Measured properties

composition, source, conventional cell volume [Å³]
"MgAgSb (I-4c2, Z = 16, diffraction)", experimental, 1069
"UO2 (uraninite, Fm-3m, Z = 4)", experimental, 161.8
"KMgSb (P4/nmm, Z = 2)", experimental, 189.9
"MnS (NaCl type (B1), Fm-3m, 8 atoms per cell, 299 K)", experimental, 141.4
"Si4Mo2P4O23 (P-1, Z = 1, diffraction)", experimental, 453.2
"Ba2CuO2Br (R-3m, hexagonal axes, Z = 3)", experimental, 466.9
"Li4NH (tetragonal low-temperature phase, I41/a, Z = 4, 298 K, powder XRD)", experimental, 236.8
"USi3 (Pm-3m, 4 atoms per cell, diffraction)", experimental, 65.74